Simulation summary

[HSE06 with spin–orbit coupling] Pb4Zr3TiO12 in I4mm, electrons: Seebeck coefficient α for a doping density of 1e+18/cm³ at 300 K = -360 μV/K, Seebeck coefficient α for a doping density of 1e+19/cm³ at 300 K = -173 μV/K, Seebeck coefficient α for a doping density of 1e+20/cm³ at 300 K = -49 μV/K
[r2SCAN+rVV10] Na2UO4 in P2/m: cell volume per atom = 15.1 Å³ per atom; vs expt.: Na2UO4 (Pccn): volume = 14.49 Å³/atom (diffraction)
[r2SCAN meta-GGA] Sc2Ni2In in Cmmm: stiffness matrix element C44 = 43.4 GPa, stiffness matrix element C55 = 57.8 GPa, stiffness matrix element C66 = 62.2 GPa
[r2SCAN meta-GGA] Al8O5(BO4)(BO3)3 in C2/m: band gap pressure coefficient = 25.0 meV/GPa, calculated band gap volume deformation potential = -3.86 eV, calculated change in the smallest direct energy gap per unit volumetric strain = -3.64 eV, bulk modulus (K) = 155 GPa
[DFT-LDA] CsRhTe2 in R-3m: effective mass of electrons = 0.18 m0
[r2SCAN meta-GGA] Li18CaMg2Hf6Zr6N24 in P-3m1, point defect V_{N}⁰: ΔM_tot per vacancy = 0.00 μ_B
[HSE06 hybrid DFT] Nb3TiC2Ge2 in P3m1: ΔHf = -0.73 eV/atom
[r2SCAN+rVV10] SrMg2As2(0001) deposited on Cu2CdGeS4(010): work of separation = 0.662 J/m^2, shortest interfacial contact distance = 2.33 Å, dipole potential step across the interface = -0.705 eV
[r2SCAN meta-GGA] In7Bi in Fm-3m: free-carrier plasma frequency = 6.90 eV, vF,rms = 10.1 ×10⁵ m/s, ρ0λ product = 11.4 ×10⁻¹⁶ Ω m²
[r2SCAN meta-GGA] Ca2La in Cmcm: ρλ along the worst axis = 64.5 ×10⁻¹⁶ Ω m², spin polarization of the current = 15 %
[r2SCAN+rVV10] MgRuNiAl in F-43m, (110) surface, 8.4 Å film: surface energy γ = 2.23 J/m^2
[r2SCAN meta-GGA] Sc2FeGa8 in P4/mmm: incompressibility = 89 GPa
[BEEF-vdW] Ga2Te5 in C2/m: ΔHf = -0.25 eV/atom
[PET-MAD-S 1.6 (machine-learned potential)] α-LiAlO2 in R-3m: isotropic average of the lattice thermal conductivity tensor at 300 K = 24.81 W/(m·K), lattice thermal conductivity perpendicular to the c axis at 300 K = 31.62 W/(m·K), lattice thermal conductivity in the c direction at 300 K = 11.20 W/(m·K), directionally averaged lattice thermal conductivity at 300 K without isotope scattering = 25.95 W/(m·K); vs expt.: LiAlO2 (P41212): thermal conductivity = 13.5 W/(m K) (300 K, experimental value quoted from Ortiz et al.)
[r2SCAN meta-GGA] Co2VGe in Fm-3m: mass density = 8.55 g/cm³, energy above the convex hull of competing phases = 37 meV atom⁻¹, cohesive energy = 4.74 eV/atom, D(EF) = 0.73 per eV per atom
[r2SCAN meta-GGA] BaAuGa2Ge in P4mm: wavelength of the dip in R(λ) = 460 nm, dip reflectance = 49 %